Calculated properties

Formula & Symmetry & observed & Method & Result \\
\hline
LaNiO3 & R-3c & - & r2SCAN+U & magnetization 0.20 T; spin polarization at E_F 100 % \\
W₂Co₃Si Laves phase & - & - & DFT (r2SCAN) & magnetization 0.13 T; spin polarization at E_F -18 % \\
Ba1 Cs1 F6 Mo1 & Imma, No. 74 & - & r2SCAN+U & magnetization 0.19 T \\
Ge1 N1 Sc4 Sn1 & Cmcm, No. 63 & - & DFT (r2SCAN) & magnetization 0.060 T; spin polarization at E_F 48 % \\
Cr1 F6 K1 Mg1 & P-31c, No. 163 & - & r2SCAN+U & magnetization 0.26 T \\
FeCoRuSi & F-43m & saturation moment per atom = 1.2 μB (5 K, isothermal magnetisation) & DFT (r2SCAN) & magnetization 1.22 T; spin polarization at E_F 91 % \\
K1 O6 Pu1 Ti1 & P-31c, No. 163 & - & r2SCAN+U & magnetization 0.081 T \\
quadruple perovskite EuCu₃Mn₄O₁₂ & - & - & r2SCAN+U & magnetization 0.22 T; spin polarization at E_F -22 % \\
Ca1 O6 Pa1 Ra2 & C2/m, No. 12 & - & DFT (r2SCAN) & magnetization 0.067 T; spin polarization at E_F -99 % \\
O9 V4 & Pnma, No. 62 & - & r2SCAN+U & magnetization 0.15 T; spin polarization at E_F 100 % \\
Br8 I2 K1 U1 & P-1, No. 2 & - & r2SCAN+rVV10 & magnetization 0.024 T \\
Mn6 O12 Ti1 & P-1, No. 2 & - & r2SCAN+U & magnetization 1.34 T \\